Computed values

| crystal | symmetry | system | method | remark | result | experiment |
|---|---|---|---|---|---|---|
| ThCr2Si2-type BaRu2As2 | - | - | r2SCAN | - | energy above hull 0.0 meV/atom; cohesive energy 4.89 eV/atom; states at Fermi level 0.34 per eV per atom; unenhanced Sommerfeld coefficient 4.00 mJ/(mol K²); density 7.56 g/cm³ | Sommerfeld coefficient = 4.9 mJ/(mol K²) (below 8 K, from the heat capacity, on a polycrystal) |
| Ca3LaP3 | P213 | - | r2SCAN | - | isochoric heat capacity (50 K) 41.3 J/(mol K); isochoric heat capacity (100 K) 103.6 J/(mol K); isochoric heat capacity (200 K) 149.8 J/(mol K); isochoric heat capacity (298 K) 162.4 J/(mol K); isochoric heat capacity (600 K) 171.5 J/(mol K); isochoric heat capacity (1000 K) 173.6 J/(mol K) | - |
| HfZn3Ga3 | R-3m, rhombohedral | - | r2SCAN | - | energy above hull 47 meV/atom; cohesive energy 2.95 eV/atom; states at Fermi level 0.27 per eV per atom; unenhanced Sommerfeld coefficient 4.48 mJ/(mol K²); density 7.82 g/cm³; formation energy with spin-orbit coupling -0.193 eV/atom | - |
| Ti2Co3IrIn2 | Pn-3m, cubic | double counting: fixed, bands: r2scan, kelvin: 600 | r²SCAN+DMFT at 600 K with a fixed double counting | - | magnetic ions' share of the states at the poorer edge of the gap by DMFT, taken as 0 if there is no gap or a wide band sets it 0.00 %; electronic heat capacity coefficient by DMFT 44.8 mJ/(mol K²) | - |
| Sr3AuN | Pm-3m, cubic | - | r²SCAN+rVV10 | - | energy above hull 96 meV/atom; cohesive energy 3.54 eV/atom; states at Fermi level 0.49 per eV per atom; unenhanced Sommerfeld coefficient 5.75 mJ/(mol K²); density 5.82 g/cm³; formation energy with spin-orbit coupling -0.655 eV/atom | - |
| LiIO3 | Pnma, orthorhombic | - | r²SCAN, harmonic, at constant volume | - | harmonic heat capacity at 298 K by r2SCAN 97.5 J/(mol K) | LiIO3 (hexagonal, P63): heat capacity = 106 J/(mol K) |
| MoGa12 | Im-3, cubic | - | PBEsol+DMFT | - | electronic heat capacity coefficient γ 6.36 mJ/(mol K²) | - |
| a-Si0.92Zr0.08O1.53N0.313 | - | - | r²SCAN+rVV10 | a learned potential made the glass | vibrational entropy at 300 K 1.60 k_B per atom; zero-point energy 103 meV/atom | - |